MnFeSi5 (space group P21/m) by r2SCAN => formation energy -0.15 eV per atom
La3Rh2In3 (space group P-62m) by r2SCAN => formation energy -0.72 eV per atom
Y2Ag2TeSe3 (space group Cm) by WC (remark: doubtful: it includes the strain energy of another functional's geometry) => formation energy -1.14 eV per atom
cubic perovskite potassium niobate by LDA => formation energy -2.88 eV per atom [expt.: KNbO3 (orthorhombic perovskite, Amm2): formation enthalpy = -2.769 eV/atom (powder, 298 K, oxide melt solution calorimetry with thermochemical cycle)]
ZnGaAlS4 (space group I-4) by r2SCAN+rVV10 => formation energy -1.04 eV per atom
Hf3NiPd3As4 (space group Pm) by r2SCAN => formation energy -0.82 eV per atom
C16H26Cl2N2O16 (space group P-1) by r2SCAN+rVV10 => formation energy -0.37 eV per atom
Bi4SeS5 (space group C2/m) by r2SCAN+rVV10 => formation energy -0.35 eV per atom